Computed values

r2SCAN run on MgAuGa (F-43m) finished: unscreened plasma energy of free electrons = 7.71 eV, lowest plasmon = 2.99 eV, width of clear window above plasmon = 0.00 eV, plasmonic quality −ε1/ε2 at 633 nm = 2.8, sunlight absorbed by an opaque piece = 20 %, daylight through a 10 nm film = 46 %
r2SCAN+rVV10 run on HgSn2Br6 (C2/m) finished: mean Bader basin volume (Hg) = 21.5 Å³, mean Bader basin volume (Sn) = 23.9 Å³, mean Bader basin volume (Br) = 34.2 Å³
HSE12 run on LaCuS2 (P3m1), (11-20) surface, 10.1 Å film finished: calculated smallest direct gap = 3.021 eV
r2SCAN run on YAlTiO5 (Pbam), at 600 kelvin finished: cubic forces at classical thermal displacements percent of harmonic = 18, four phonon percent of heat carrying phonons scattering = 8, tunnelling percent of conductivity = 26
r2SCAN run on SrIn2F6 (C2/c) (remark: elastically unstable) finished: density = 3.91 g/cm³
r2SCAN run on hcp Re, (10-11) slab, Re termination above Re finished: work function = 4.99 eV [observed: work function = 5.36 eV ((10-11) face, clean, annealed below 800 K, second of two surface structures; flat facet may raise measured value, probe-hole field emission)]
r2SCAN run on Er3Cu4Sn4 (C2/m) finished: colour CIELAB (L*) = 75, colour CIELAB (a*) = -2, colour CIELAB (b*) = -2, colour CIELAB (C*) = 2
PET-MAD-S 1.6 (machine-learned potential) run on Cs4Na2PAs (P-6m2) finished: lowest optical phonon at the zone centre (negative if imaginary) = 36.99 cm⁻¹
r2SCAN run on Ca2MnSb2 (Cmc2_1) finished: mean field temperature = 220 K, Curie Weiss temperature = -277 K
r2SCAN+U run on CaCo3Pd4O12 (Im-3) finished: field gradient Vzz (Ca) = 0.00 ×10²¹ V/m², field gradient Vzz (Co) = -5.93 ×10²¹ V/m², field gradient's asymmetry (Co) = 0.36, quadrupole coupling size (Co) = 60.2 MHz, highest NQR line (Co) = 12.7 MHz, field gradient Vzz (O) = -13.9 ×10²¹ V/m²
r2SCAN+rVV10 with HSE06 band edges run on single-layer HfS2 in contact with Ru(0001) (remark: this method failed a lab check: a barrier's change between two contacts, against spectra) finished: electron barrier = 0.332 eV, hole barrier = 1.72 eV
r2SCAN run on Zr5Ga2C3 (R-3m) finished: highest phonon frequency = 626 cm-1, mean phonon frequency = 286 cm-1, Debye temperature of the mean phonon frequency = 548 K, widest phonon gap = 185 cm-1, zero point energy = 53.2 meV/atom, isochoric specific heat at 298 K = 0.327 J/(g K)
r2SCAN run on CrAu5 (C2/m) finished: field gradient Vzz (Cr) = 0.55 ×10²¹ V/m², field gradient's asymmetry (Cr) = 0.24, quadrupole coupling size (Cr) = 2.00 MHz, highest NQR line (Cr) = 1.01 MHz
HSE06 run on RbK2AmV2O8 (P-3m1) finished: calculated band gap = 3.13 eV
r2SCANh, of the electrons alone, at long wavelengths run on Y2HgO4 (C2/m) finished: birefringence = 0.134, refractive index = 2.042
r2SCAN run on BaHg2Tl2 (P4_2/mnm) finished: absorption of a small sphere in water (400 to 700 nm) = 14 μm²/μm³, absorption of a small sphere in water (700 to 1350 nm) = 4.2 μm²/μm³
r2SCAN with spin–orbit coupling run on BaUTiO6 (P2_1/c) finished: r2SCAN gap with the coupling = 1.99 eV
r2SCAN and r2SCAN+rVV10 run on BN (P6_3/mmc) (remark: has imaginary modes) finished: electronic permittivity = 3.64, refractive index = 1.91, birefringence = 0.544, reflectance below the gap = 0.098, electronic polarisability = 2.12 Å³ per formula unit, highest polar longitudinal frequency = 1618 cm-1 [observed: electronic permittivity = 4.87 (hexagonal, in the basal plane, Lorentz oscillator parameters from literature infrared data), refractive index = 1.8 (hexagonal (graphite-like), 300 K, infrared), size of the birefringence = 0.9 (hexagonal layered (hBN), single crystal, at 250 nm, optically negative, imaging spectroscopic ellipsometry); BN (zincblende, F-43m): zone-centre LO phonon = 161.6 meV (single crystal, 300 K, 633 nm laser light)]
r2SCAN run on Zr3Au–6H-SiC(0001) interface finished: interface energy = 1.06 J/m²
r2SCAN run on AgTaSe3 (Cmcm) finished: density = 8.163 g/cm³, mean distance to the nearest neighbour = 2.619 Å, lattice constant a = 3.544 Å, lattice constant b = 14.70 Å, lattice constant c = 8.213 Å, mean distance from Se to its 4 nearest neighbours = 2.719 Å
r2SCAN+rVV10 run on RbFe2Se3 (Cmcm) finished: elastic constant (C44) = 8.3 GPa, elastic constant (C55) = 19.4 GPa, elastic constant (C66) = 13.5 GPa
r2SCAN run on HT-TiPtGe (Pnma) finished: bulk modulus = 186 GPa
r2SCAN with spin–orbit coupling run on Y2Mo4O15 (P2_1/c), holes (remark: The holes are so heavy that they may hop rather than move in bands, which the calculation assumes) finished: Seebeck coefficient at 900 K (doping 1e+18 per cm³) = 849 μV/K, Seebeck coefficient at 900 K (doping 1e+19 per cm³) = 650 μV/K, Seebeck coefficient at 900 K (doping 1e+20 per cm³) = 452 μV/K, Seebeck coefficient at 900 K (doping 1e+21 per cm³) = 255 μV/K
r2SCAN+U run on BaCo(SO4)2 (P-1) finished: percent change of axes for 1 percent of volume (a) = 0.49, percent change of axes for 1 percent of volume (b) = 0.48, percent change of axes for 1 percent of volume (c) = 0.27